[r²SCAN] monoclinic Au₂CuPd₂ (C2/m): resistivity times mean free path along worst axis = 13.2 ×10⁻¹⁶ Ω m²
[r2SCAN+rVV10] monoclinic Cs₂UO₁₄N₄ (P2₁/c): density = 4.12 g/cm³, energy above competing phases = -7 meV/atom, cohesive energy = 4.46 eV/atom
[r²SCAN] orthorhombic Al₂GaCu₂Sr (Cmcm) (remark: metallic, and in good metals electrons carry most of the heat): bulk over shear modulus = 1.43, longitudinal sound speed = 5.38 km/s, transverse sound speed = 3.24 km/s, mean sound speed = 3.58 km/s, Debye temperature = 406 K, minimum lattice thermal conductivity = 0.96 W/(m K)
[DFT-LDA] orthorhombic CoFeCrYC (Pmmm), -3% biaxial strain in the (001) plane: density of states within about 0.2 eV of the Fermi level = 0.912 states/eV per atom, spin polarisation near the Fermi level = -7.65 %, largest spin moment on one atom = 0.906 μB, energy relative to the unstrained cell = 30.32 meV/atom, mean in-plane stress, positive in tension = -15.15 GPa
[r2SCAN+rVV10 with HSE06 band edges] As2Se3 (C2/m), Sn on As's site, site 4i at 0.3 0 0.86, in the growth that favours it most (remark: further charges may be stable): formation energy with Fermi level in mid gap = 0.36 eV
[r²SCAN] monoclinic SnSi₇ (P2₁/m), Ga substitutional on Sn, 1 in 8: lattice constant a = 6.851 Å, lattice constant b = 3.881 Å, lattice constant c = 13.14 Å, mean distance from the doped site to its 4 nearest neighbours = 2.456 Å, change in volume per atom = -0.743 %
[HSE06+D3] Zr4SO3H4Br4 (R3m): hole mass (harmonic mean over directions) = 1.742 m_e, energy of mixing from ZrSHBr and ZrOHBr in the R3m structure = 8.387 meV/atom
[GGA-PBEsol] trigonal SnCd₅S₅Te (P3m1): formation energy = -0.43 eV/atom
[r²SCAN] trigonal HgAcIO₆ (P312): electron density of states mass = 0.44 m_e, effective density of conduction states at 300 K = 7.4e+18 per cm³, distance to the next conduction band = 2.38 eV, hole mass = 5.8 m_e, hole density of states mass = 9.4 m_e, effective density of valence states at 300 K = 7.2e+20 per cm³
[r²SCAN] BaPdO(AsO4) (C2/c): electron effective mass = 0.55 m_e
[GGA-PBEsol] orthorhombic Ag₃AsS₄ (Pmn2₁), at 1.5 GPa: electron effective mass = 0.16 m_e
[r2SCAN+U] monoclinic TiNi₂BaO₆ (Cm): magnetic moment = 0.05 μB/atom
[HSE] monoclinic AuAgCl₄ (C2/c), Cl vacancy defect, site 8f at 0.14 0.32 0.65 (remark: further charges may be stable): transition level above valence band (0/-1) = 1.66 eV, transition level below conduction band (0/-1) = 0.11 eV
[GGA-PBEsol] CaMgIn (P4/nmm), (100) surface, 8.9 Å film: surface energy = 0.80 J/m2
[r2SCAN+U] monoclinic Nb₃TiO₂Cl₇ (C2/c): energy above hull = 0.0 meV/atom, density = 3.36 g/cm³
[HSE] rhombohedral ZnGeN₂ (R3̄m) (remark: doubtful): calculated smallest direct gap = 0.468 eV [observed: ZnGeN2 (Pna21): band gap 3.2 eV (powder, diffuse reflectance at room temperature)]